Simulation summary

rev-vdW-DF2 run on SnSiGe2 (No. 160) finished: N(E) within ~0.2 eV of EF = 0.063 states/eV per atom
DFT-r2SCAN run on K2TaAlO6 (No. 225), -3% strain applied along the [001] axis finished: N(E) within ~0.2 eV of EF = 0.586 states/eV per atom, total energy per atom referenced to zero strain = 9.758 meV atom⁻¹, uniaxial stress (+ tensile, − compressive) = -9.241 GPa
r2SCAN+D3(BJ)-ATM+SOC run on rock-salt HfN (Fm-3m), -1% biaxial strain in the (111) plane finished: N(E) within ~0.2 eV of EF = 0.284 states/eV per atom, average electron speed at the Fermi level = 11.22 10⁵ m/s, isotropically averaged Drude plasma energy = 9.256 eV, bare in-plane plasma frequency ωp,ab = 9.253 eV, ħω_p,c = 9.261 eV, ρ0λ averaged over transport directions = 6.833 10⁻¹⁶ Ω m² [lab value: HfN (Fm-3m): plasma energy 7.3 eV (film, 295 K, Drude-Lorentz fit to published optical spectra), plasma energy 8.01 eV (film, 295 K, Drude-Lorentz fit to published optical spectra)]
DFT-HSE06 run on ScIr2In (No. 123) finished: N(E) within ~0.2 eV of EF = 0.136 states/eV per atom
DFT-r2SCAN run on rock-salt cadmium(II) oxide, (001) in-plane biaxial strain of +1.6% finished: N(E) within ~0.2 eV of EF = 0.041 states/eV per atom, total energy per atom referenced to zero strain = 4.183 meV atom⁻¹, mean in-plane stress σ∥ (positive = tensile) = 3.088 GPa
WC run on Nb3VSi2C2 (P3m1), on the lattice of Nb3VGa2C2 finished: N(E) within ~0.2 eV of EF = 0.584 states/eV per atom
optB88-vdW run on CoSi (P21/c) finished: N(E) within ~0.2 eV of EF = 0.176 states/eV per atom
GAM run on Ta3WMo2(110) surface (No. 123), 6.8 Å slab finished: N(E) within ~0.2 eV of EF = 1.107 states/eV per atom
WC run on inverse Heusler Fe2CoGe finished: N(E) within ~0.2 eV of EF = 0.464 states/eV per atom, average electron speed at the Fermi level = 3.863 10⁵ m/s, spin polarization near EF = 33.21 %, highest spin magnetic moment among all atomic sites = 2.647 Bohr magnetons
LDA (VWN) run on RbF2 (No. 139), +3% axial strain along [100] at fixed cross-section finished: N(E) within ~0.2 eV of EF = 1.376 states/eV per atom, average electron speed at the Fermi level = 1.260 10⁵ m/s
r2SCAN-L run on WIrCoCu (No. 216), under an applied pressure of 6 GPa finished: N(E) within ~0.2 eV of EF = 0.491 states/eV per atom, average electron speed at the Fermi level = 3.099 10⁵ m/s, spin polarization near EF = 76.78 %, highest spin magnetic moment among all atomic sites = 1.088 Bohr magnetons
DFT-HSE06 run on YCu6Sb (No. 123) finished: N(E) within ~0.2 eV of EF = 0.360 states/eV per atom
DFT-HSE06 run on Sc4Co2NiZn (No. 166), +4.5% strain applied along the [1-100] axis finished: N(E) within ~0.2 eV of EF = 0.516 states/eV per atom, total energy per atom referenced to zero strain = 13.50 meV atom⁻¹, uniaxial stress (+ tensile, − compressive) = 5.795 GPa
DFT-PBEsol run on Mg2Zr2Mn (No. 139), -3% strain applied along the [110] axis finished: N(E) within ~0.2 eV of EF = 0.769 states/eV per atom, total energy per atom referenced to zero strain = 1.207 meV atom⁻¹, uniaxial stress (+ tensile, − compressive) = -0.617 GPa
r2SCAN+rVV10 run on GeSc2Te4 (No. 160) finished: N(E) within ~0.2 eV of EF = 0.192 states/eV per atom
SCAN run on yttrium monotelluride (No. 187) finished: N(E) within ~0.2 eV of EF = 1.295 states/eV per atom, average electron speed at the Fermi level = 2.829 10⁵ m/s
DFT-HSE06 run on MgZr2Au (No. 99) finished: N(E) within ~0.2 eV of EF = 0.297 states/eV per atom, average electron speed at the Fermi level = 6.119 10⁵ m/s
DFT-HSE06 run on HfV2C (No. 65) finished: N(E) within ~0.2 eV of EF = 0.478 states/eV per atom, average electron speed at the Fermi level = 4.346 10⁵ m/s
DFT (LDA) run on PtAuSn4 (No. 123) finished: N(E) within ~0.2 eV of EF = 0.456 states/eV per atom
DFT (LDA) run on silver gallium telluride (No. 166), lattice fixed to that of InGaTe2 finished: N(E) within ~0.2 eV of EF = 0.632 states/eV per atom, average electron speed at the Fermi level = 6.550 10⁵ m/s
rMS-RPBEl run on NiPtAu2Ag4 (No. 6) finished: N(E) within ~0.2 eV of EF = 0.479 states/eV per atom
r2SCAN+SOC run on CeAg3As2 (No. 164), lattice fixed to that of CeAg3Sb2 finished: N(E) within ~0.2 eV of EF = 1.150 states/eV per atom, highest spin magnetic moment among all atomic sites = 0.964 Bohr magnetons, maximum absolute site-resolved orbital moment m_orb = 0.375 Bohr magnetons
DFT-HSE06 run on TiTaAlC (No. 164) finished: N(E) within ~0.2 eV of EF = 0.204 states/eV per atom
TPSS run on YNb2Al4 (I4/mmm) finished: N(E) within ~0.2 eV of EF = 0.528 states/eV per atom
AM05 run on Ba2CaOsO6 (I4/m) (remark: not the ground state; doubtful: the smearing may have much effect on the result) finished: N(E) within ~0.2 eV of EF = 0.648 states/eV per atom, spin polarization near EF = 24.60 %, highest spin magnetic moment among all atomic sites = 0.488 Bohr magnetons
DFT-PBEsol run on HfTi5C4 (No. 156), under an applied pressure of 4 GPa finished: N(E) within ~0.2 eV of EF = 0.308 states/eV per atom
HISS run on BaSrIn, (110)-oriented slab, film thickness ~14 Å finished: N(E) within ~0.2 eV of EF = 1.285 states/eV per atom
OFR2 run on Sc2Pd3Sn2 (No. 160) finished: N(E) within ~0.2 eV of EF = 0.656 states/eV per atom
DFT-r2SCAN run on MoNi4Pd2Zn (No. 115) finished: N(E) within ~0.2 eV of EF = 0.429 states/eV per atom
DFT-r2SCAN run on CaMgPd(001) surface (No. 62), 12.6 Å slab finished: N(E) within ~0.2 eV of EF = 0.394 states/eV per atom
DFT (LDA) run on Ni3Sn-type lanthanum trialuminide (remark: doubtful) finished: N(E) within ~0.2 eV of EF = 0.298 states/eV per atom
MS-PBEl run on In2Ge5 (No. 166) (remark: doubtful) finished: N(E) within ~0.2 eV of EF = 0.426 states/eV per atom